First-principles data

DFT (r2SCAN) predicts that BaCuIn4 in Cmcm has an average volume per atom of 25.7 Å^3/atom. DFT (r2SCAN) gives Gd6Al2SiS14 in P3 an average volume per atom of 21.4 Å^3/atom. DFT (r2SCAN) gives W2IrCo in P4/mmm an average volume per atom of 13.9 Å^3/atom. PET-OMat-S (machine-learned potential) gives MnAu2 in I4/mmm an average volume per atom of 16.9 Å^3/atom. DFT (r2SCAN) predicts that CrB-type scandium monosilicide has an average volume per atom of 18.1 Å^3/atom. DFT (r2SCAN) predicts that Y5BiS4 in C2/m has an average volume per atom of 23.1 Å^3/atom. DFT (r2SCAN) gives ordered MgTe0.5Se0.5 in P4/mmm an average volume per atom of 23.5 Å^3/atom. CHGNet 0.3.0 (machine-learned potential) predicts that KYS2 in P63/mmc has an average volume per atom of 26.5 Å^3/atom. Experiment gives KYS2 (R-3m) a volume of 25.54 Å³/atom (293 K, diffraction). PBEsol+U+D3(BJ) predicts that double perovskite cesium sodium scandium chloride in Fm-3m has an average volume per atom of 26.8 Å^3/atom. DFT (r2SCAN) predicts that TiVMoRh in P4mm has an average volume per atom of 14.5 Å^3/atom. SevenNet-0 (machine-learned potential) gives Ta2Ti4SnPb in C2 an average volume per atom of 18.5 Å^3/atom. PBEsol+D3(BJ) predicts that CH6BF4N3 in R3m (at 3 GPa) has an average volume per atom of 7.5 Å^3/atom. When CH6BF4N3 (R3m) at ambient pressure is measured, the volume is 9.73 Å³/atom (diffraction). DFT (r2SCAN) gives Ce2PH2Cl in P-3m1 an average volume per atom of 18.4 Å^3/atom. r2SCAN+rVV10 predicts that Fr2KTmCl6 in Fm-3m has an average volume per atom of 33.5 Å^3/atom. DFT (r2SCAN) gives Hf2NbC3 in Pnma an average volume per atom of 12.0 Å^3/atom. DFT (r2SCAN) gives Ca2CrN2 in C2/m an average volume per atom of 15.6 Å^3/atom. DFT-PBEsol gives Ti9Si7 in I-42m an average volume per atom of 14.6 Å^3/atom. SCAN+rVV10 predicts that Mo2VSi2 in P4/mbm has an average volume per atom of 13.7 Å^3/atom. PET-OMat-S (machine-learned potential) predicts that CuGeBi in F-43m has an average volume per atom of 22.2 Å^3/atom. r2SCAN+rVV10 predicts that RbPa2Br11 in I4/mcm has an average volume per atom of 42.8 Å^3/atom. DFT (r2SCAN) predicts that ordered inverse spinel magnesium orthotitanate has an average volume per atom of 10.7 Å^3/atom. HSE06+D3 predicts that ZrP2O6H2 in P-3m1 (-0.8% biaxial strain in the (0001) plane) has an average volume per atom of 12.8 Å^3/atom. Experimentally, unstrained ZrP2O6H2 (P-3m1) has a volume of 12.89 Å³/atom (diffraction). DFT (r2SCAN) gives Rb2CuZn2Ga2AlS8 in Cc an average volume per atom of 22.8 Å^3/atom. DFT (r2SCAN) gives Sr2CaSnTe4 in P2/m an average volume per atom of 35.3 Å^3/atom. SevenNet-0 (machine-learned potential) predicts that VRu2Si in Fm-3m (at 10 GPa) (remark: not the ground state) has an average volume per atom of 12.7 Å^3/atom. r2SCAN+U predicts that Tm2Cu2O5 in Pna21 has an average volume per atom of 12.5 Å^3/atom. Experimentally, it has a volume of 12.75 Å³/atom (diffraction). DFT (LDA) gives ScHfP2 in P4/mmm an average volume per atom of 17.2 Å^3/atom. DFT (r2SCAN) predicts that PtAuInBi in Pmm2 has an average volume per atom of 22.8 Å^3/atom. optB88-vdW predicts that HfSeTe in I212121 has an average volume per atom of 34.6 Å^3/atom. DFT (r2SCAN) predicts that Pd3AuBi2Sb6 in R-3 has an average volume per atom of 24.3 Å^3/atom. r2SCAN+U gives NiTi2O5 in C2/c an average volume per atom of 10.5 Å^3/atom. r2SCAN+U predicts that a substitutionally disordered alloy of (V0.75Fe0.25)2O3 in C2/c has an average volume per atom of 10.2 Å^3/atom.